compound	space group	case	theory	remark	result	lab value
ordered ZrI1.5Cl0.5	Cm, monoclinic	-	r²SCAN	or more	electron mass in the heaviest direction 50 mₑ	-
sodium lithium magnesium sulfide (NaLiMgS2)	P3m1, trigonal	-	HSE06	-	magnetic moment 0.00 μB per atom	-
LuSI	R-3m	temperature: 300, carriers: holes, doping: 19	r²SCAN	-	mobility of holes at 300 K by AMSET along the second-best axis 9 cm²/(V s); conductivity with 10¹⁹ holes per cm³ at 300 K by AMSET 37 S/cm; holes' deformation potential 1.7 eV; electronic permittivity, as AMSET was given it 5.0	-
beta-AlLi	Fd-3m, cubic	ε = +3% along [111], all other strain components zero	PBEsol	-	phonon-limited resistivity at 300 K 30.3 μΩ cm	unstrained AlLi (Fd-3m): resistivity 27 μΩ cm (295 K)
sodium copper oxide (NaCuO2)	C2/m, monoclinic	-	r²SCAN	-	volume 11.5 Å³ per atom	volume 11.45 Å³/atom (diffraction)
ytterbium scandium nickel silicide (YbScNiSi2)	C2/m, monoclinic	-	r²SCAN	-	magnetic moment 0.00 μB per atom	-
Nb-Ru-Rh-Al compound NbRuRhAl	P4mm, tetragonal	-	vdW-DF2	-	density of states within about 0.2 eV of the Fermi level 0.663 states/eV per atom; mean Fermi velocity 3.975 10⁵ m/s	-
α-AlF3	R-3c, rhombohedral	under 5 GPa	LDA	-	volume 9.3 Å³ per atom	AlF3 (R-3c) at ambient pressure: volume 10.92 Å³/atom (diffraction)
NiAs-type ScTe	-	-	PBEsol	-	resistivity times mean free path, ρλ (mean over directions) 17.31 10⁻¹⁶ Ω m²; resistivity times mean free path, ρλ (in the basal plane) 21.42 10⁻¹⁶ Ω m²; resistivity times mean free path, ρλ (along c) 12.51 10⁻¹⁶ Ω m²; Poisson's ratio (Hill average) 0.269; longitudinal speed of sound in a polycrystal 4.583 km/s; transverse speed of sound in a polycrystal 2.575 km/s	-
tungsten ruthenium germanide (WRuGe2)	Fm-3m, cubic	-	r²SCAN	without LO-TO splitting	highest zone-center phonon 206 cm⁻¹	-
LiNb2Se4	P-3m1	-	r2SCAN+rVV10	-	density 6.12 g/cm³; cohesive energy 4.86 eV/atom; states at Fermi level 0.49 per eV per atom	-
hafnium niobium boride (HfNbB2)	R-3m, rhombohedral	constrained to the HfNbC2 lattice	PBEsol	-	mean distance to the nearest neighbour 2.245 Å; mean distance from the B site to its 6 nearest neighbours 2.262 Å	-
ISi2Sr2	P63/mmc, hexagonal	-	r2SCAN+rVV10	-	magnetic moment 0.00 μB per atom	-
titanium molybdenum silicide (Ti2MoSi6)	C222, orthorhombic	(001) surface, film 12.9 angstroms in thickness	r²SCAN	-	density of states within about 0.2 eV of the Fermi level 0.577 states/eV per atom	-
ordered MoS1.5Se0.5	C2/m, monoclinic	sheet, N = 2 layers	PET-OMAD-S+D3(BJ) (machine-learned potential)	-	cleavage energy 0.90 J/m²	-
W-Nb compound W3Nb2	R-3m, rhombohedral	-	PBEsol	-	lowest optical phonon at the zone centre (negative if imaginary) 153.3 cm⁻¹; resistivity from phonons at 300 K (in the basal plane) 4.806 μΩ cm; resistivity from phonons at 300 K (along c) 5.126 μΩ cm; electron-phonon coupling constant λ 0.221; electrons' mean free path at 300 K 19.68 nm	-
V-Fe-Bi compound VFeBi	F-43m, cubic	constrained to the VFeSb lattice	LDA	-	calculated band gap 0.31 eV	-
WHfN2	P-6m2	-	r²SCAN	-	formation energy -1.01 eV per atom	-
Si: silicon with 3 B and 1 Ga added, and 3 Si removed, in charge state −1, structure 84acb8	-	-	PBEsol	-	energy from the start 1.12 eV	-
3R-S2W	-	sheet, 1-layer slab	PET-OMat-S+D3(BJ) (machine-learned potential)	-	cleavage energy 0.53 J/m²	-
BCaNaO3	P63/m, hexagonal	-	HSE06	-	calculated band gap 5.05 eV	-
CaCl2O4	P-1, triclinic	-	r²SCAN	-	electronic permittivity 3.21	-
half-Heusler HfNiSn	F-43m	-	r2SCANh	-	calculated smallest direct gap 1.758 eV	-
Ag2HgI4	P-42m	-	DD-r2SCANH with spin-orbit coupling	-	calculated band gap 2.25 eV	Ag2HgI4 (I-4): band gap 2.45 eV (nanostructure, diffuse reflectance)
lead tin iodide (PbSnI6)	R3, rhombohedral	sheet, 1-layer slab	PET-OMAD-S+D3(BJ) (machine-learned potential)	-	cleavage energy 0.39 J/m²	-
NiFeOF3	P-421m	-	r2SCAN+U	-	density 4.71 g/cm³; energy above competing phases 47 meV/atom	-
cubic BaCl2	-	-	GW (G₀W₀@PBE)	-	calculated smallest direct gap 8.042 eV	-
GeSiTa	I4mm, tetragonal	-	PBEsol	-	resistivity from phonons at 300 K (in the basal plane) 9.108 μΩ cm; resistivity from phonons at 300 K (along c) 12.46 μΩ cm; electron-phonon coupling constant λ 0.274; electrons' mean free path at 300 K 13.74 nm	GeSiTa (P6222): resistivity 60 μΩ cm (298 K)
terbium iridium germanide (TbIrGe2)	Immm, orthorhombic	-	r²SCAN	-	formation energy -0.89 eV per atom	-
Yb-Ni-Al compound YbNiAl2	Cmcm, orthorhombic	-	r²SCAN	-	formation energy -0.59 eV per atom	-
alpha-CdO4S	-	-	r²SCAN	-	magnetic moment 0.00 μB per atom	-
ordered Mg0.25Zn0.75O	P3m1, trigonal	-1% (0001) biaxial strain	PBE	-	calculated smallest direct gap 1.132 eV	Mg0.25Zn0.75O (alloy, P63mc): band gap 3.83 eV (film, optical absorption)